{"formula": "tetragonal LaPtSi₃", "sg": "I4mm", "xc": "r2SCAN", "K0 [GPa]": 123}
{"formula": "K2MnO2", "sg": "Immm", "xc": "HSE06", "theoretical smallest direct gap [eV]": 3.22, "crystallographic density Dx [g/cm³]": 3.34}
{"formula": "zinc-blende GaSb", "xc": "PBE+D3(BJ)", "average volume per atom [A^3/atom]": 28.8}
{"formula": "TiCd", "sg": "P4/nmm", "xc": "rev-vdW-DF2", "electronic DOS in a window of about ±0.2 eV centered on the Fermi energy [states/eV per atom]": 0.657, "mean Fermi velocity ⟨vF⟩ [10⁵ m/s]": 3.400}
{"formula": "Zn2SeTe", "sg": "P-4m2", "case": "+2% uniaxial strain along [001]", "xc": "r2SCAN+rVV10", "theoretical VBM–CBM gap [eV]": 1.43, "expt.": "unstrained ZnSe0.5Te0.5 (alloy, F-43m): band gap 2.3 eV"}
{"formula": "monoclinic Na₄CuAgSb₂", "sg": "C2/m", "xc": "r2SCAN+rVV10", "average electron effective mass [mₑ]": 0.35}
{"formula": "cubic Na", "sg": "Im-3m", "case": "starting from a body-centered cubic lattice", "xc": "LDA", "polycrystalline Poisson's ratio ν (Hill average)": 0.347, "expt.": "Poisson's ratio 0.34"}
{"formula": "rhombohedral Cd₂NF", "sg": "R-3m", "case": "under uniaxial strain of +1% in the [0001] direction", "xc": "r2SCAN", "electronic DOS in a window of about ±0.2 eV centered on the Fermi energy [states/eV per atom]": 0.127}
{"formula": "LiBaBi", "sg": "P63/mmc", "xc": "PBEsol", "crystallographic density Dx [g/cm³]": 6.090, "mean nearest-neighbour distance [angstrom]": 3.130, "cell length a [angstrom]": 4.972, "lattice parameter c [angstrom]": 8.997, "Bi-site bond length averaged over the 3 nearest neighbours [angstrom]": 2.871, "expt.": "a = 4.992 Å (single crystal, 200 K, single-crystal X-ray diffraction)"}
{"formula": "cubic Li₅Au₈Sn₃", "sg": "Pm-3m", "xc": "linear response in r2SCAN", "λep (r2SCAN)": 0.69}
{"formula": "cubic Pd", "sg": "Fm-3m", "case": "biaxially strained by -2% in the (001) plane", "xc": "PBE", "electronic DOS in a window of about ±0.2 eV centered on the Fermi energy [states/eV per atom]": 2.170, "mean Fermi velocity ⟨vF⟩ [10⁵ m/s]": 2.832, "free-carrier plasma energy averaged over all directions [eV]": 7.202, "basal-plane Drude plasma energy ħω_p [eV]": 7.241, "ωp ∥ c [eV]": 7.123, "⟨ρλ⟩ (orientational average) [10⁻¹⁶ Ω m²]": 4.134, "expt.": "unstrained Pd (Fm-3m): plasma energy 6.5 eV (crystalline, Drude fit), plasma energy 6.5 eV (crystalline, Drude range up to 0.16 eV, damping 0.16 eV, optical), plasma energy 5.46 eV (Drude fit by eye to infrared optical constants)"}
{"formula": "MnCuGa", "sg": "P63/mmc", "xc": "r2SCAN", "crystallographic density Dx [g/cm³]": 7.57, "E_hull (compound itself excluded from the hull) [meV atom⁻¹]": -2, "cohesive energy [eV atom⁻¹]": 3.51, "density of states at the Fermi level [per eV per atom]": 0.28}